Calculated properties

Calculations on Sc2BiS (space group R-3m, #166) with LDA yield an atomic volume of 20.6 Å^3/atom. Calculations on La2Rh3Ir (space group R-3m) with r2SCAN yield a real part ε1 of the complex permittivity for 633 nm light of -11 and an absorptive part ε2 of the complex permittivity for 633 nm light of 26. With r2SCAN+rVV10 with HSE06 band edges, we obtain for H in an interstitial position in HgCd2Te3 (space group Cmc2_1, #36) (at the defect's most favorable μ limit) (remark: further charges may be stable) a defect formation energy of the +1 charge state for EF at the valence band edge of 1.02 eV and a defect formation energy of the -1 charge state for EF at the valence band edge of 3.00 eV. With HSE06, we obtain for Fe on Zn's site in 6H-ZnS (space group P63mc) (site 2b at 1/3 2/3 0.83) a zero-phonon line for electron capture in charge state +1 of 2.78 eV, an E_rel (e⁻ capture at q = +1) of 0.34 eV, an avg. phonon energy (e⁻ capture at q = +1) of 38 meV and a peak photon energy emitted if electron capture by the +1 charge state is radiative of 2.44 eV. With r2SCAN, we obtain for Mg2Ge3O8 (space group C2/m, #12) an E_f of -2.19 eV atom⁻¹. With r2SCAN+rVV10, we obtain for 1L PdSe2 on an Au(110) electrode a rigid work of separation of 1.01 J m-2, an interfacial spacing of 2.08 Å, a work function Φ of the contact of 5.00 eV and a change in vacuum level upon adsorption of the 2D material of -0.260 eV. Calculations on Rb2UI4Br2 (space group C2/m, #12) with HSE06 yield a highest U on-site moment magnitude within atom-centered spheres of 1.95 μ_B. Calculations on C12H17NO7 (space group C2, #5) with r2SCAN+rVV10 yield an energy above the convex hull of 209 meV per atom, a cohesive energy of the solid of 4.68 eV atom⁻¹ and a ρ_calc of 1.45 g/cc. With rVV10, we obtain for K2Hg(CN)4 (space group Fd-3m) a bulk modulus of 19 GPa. Calculations on KPt4Ge2 (space group P4_2/mnm, #136) with r2SCAN yield a net magnetic moment μ of 0.00 μ_B/atom. Calculations on RbAu2F8 (space group P-1, #2) with r2SCAN yield a N(EF) including spin-orbit coupling of 0.35 per eV per atom. With r2SCAN, we obtain for Ni2Pt3 (space group C2/m, #12) an E_f of -0.09 eV atom⁻¹. With r2SCAN, we obtain for W (space group Pm-3n) an interband contribution to ε2 at 0.5 eV of 80, an interband contribution to ε2 at 0.75 eV of 69, an interband contribution to ε2 at 1 eV of 67, an interband contribution to ε2 at 1.25 eV of 53, an interband contribution to ε2 at 1.5 eV of 44 and an interband contribution to ε2 at 2 eV of 34. With vdW-DF-cx, we obtain for Ti2Si (space group I4/mcm, #140) (with the lattice vectors of V2Si) a density of electronic states g(E) within roughly 0.2 eV on either side of the Fermi level of 0.480 states/eV per atom. Calculations on MgIrCl6 (space group C2, #5) with r2SCAN+rVV10 yield an electric field gradient Vzz at Mg of 0.29 ×10²¹ V/m², an asymmetry parameter of the electric field gradient at Mg of 0.39, a modulus of the magnesium nuclear quadrupole coupling e²Qq/h of 1.39 MHz and a highest nuclear quadrupole resonance frequency of magnesium of 0.405 MHz. With r2SCAN+D3(BJ)-ATM, we obtain for InAl3Sb4 (space group Pmm2, #25) a computed direct band gap of 1.435 eV. Calculations on Pb2InI5 (space group I4/mcm, #140) with r2SCAN+rVV10 shifted to the HSE06 gap yield a computed absorption onset energy minus bandgap of 0.42 eV, an absorption threshold for vertical transitions at α = 10 μm⁻¹ of 3.09 eV, an α_dir(589 nm) of 0.00 per μm and a photovoltaic efficiency limit of a 0.5 μm film from direct optical transitions of 5.8 %. Calculations on Ta3NiPt (space group Fmm2, #42) with EAM (force field) yield an ω_max(Γ) of the simulation cell of 192.9 cm-1 and a mixing enthalpy with respect to I4/mmm Ta3Ni2 and I4/mmm Ta3Pt2 of -23.50 meV per atom. With r2SCAN, we obtain for TlBS3 (space group P21/c) an electric field gradient Vzz at Tl of 9.12 ×10²¹ V/m², an asymmetry parameter of the electric field gradient at Tl of 0.96, an electric field gradient Vzz at B of -0.33 ×10²¹ V/m², an asymmetry parameter of the electric field gradient at B of 0.36, a modulus of the boron nuclear quadrupole coupling e²Qq/h of 0.324 MHz and a highest nuclear quadrupole resonance frequency of boron of 0.165 MHz. With r2SCAN, we obtain for Li2YNpF8 (space group I-4, #82) a net magnetic moment μ of 0.33 μ_B/atom. Calculations on tetragonal rutile SnO2 ([110] axis strained uniaxially by -4.5%) with r2SCAN (remark: without LO-TO splitting) yield a highest-frequency Γ mode without LO–TO splitting of 829 cm-1. When unstrained SnO2 (rutile (cassiterite), P42/mnm) is measured, the highest zone-centre phonon is 773 cm⁻¹ (Raman). With HSE06, we obtain for a Br-for-S substitution in ZrP2S6 (space group P4_2/m, #84) (8k site at (0.21, 0.31, 0.18)) a trap level Et − Ev (−/+) of 1.77 eV and a trap depth Ec − Et (−/+) of 0.73 eV. Calculations on electron carriers in β-tridymite SiO2 (space group P6_3/mmc, #194) with HSE06+SOC yield an absolute Seebeck coefficient S(T = 600 K) at doping level N = 1e+18 cm⁻³ of -521 uV/K, an absolute Seebeck coefficient S(T = 600 K) at doping level N = 1e+19 cm⁻³ of -325 uV/K and an absolute Seebeck coefficient S(T = 600 K) at doping level N = 1e+20 cm⁻³ of -143 uV/K. With r2SCAN with HSE06 band edges, we obtain for a N-for-S substitution in AgBiSCl2 (space group Cmcm, #63) (at the defect's most favorable μ limit) a defect formation energy at mid-gap of 2.93 eV.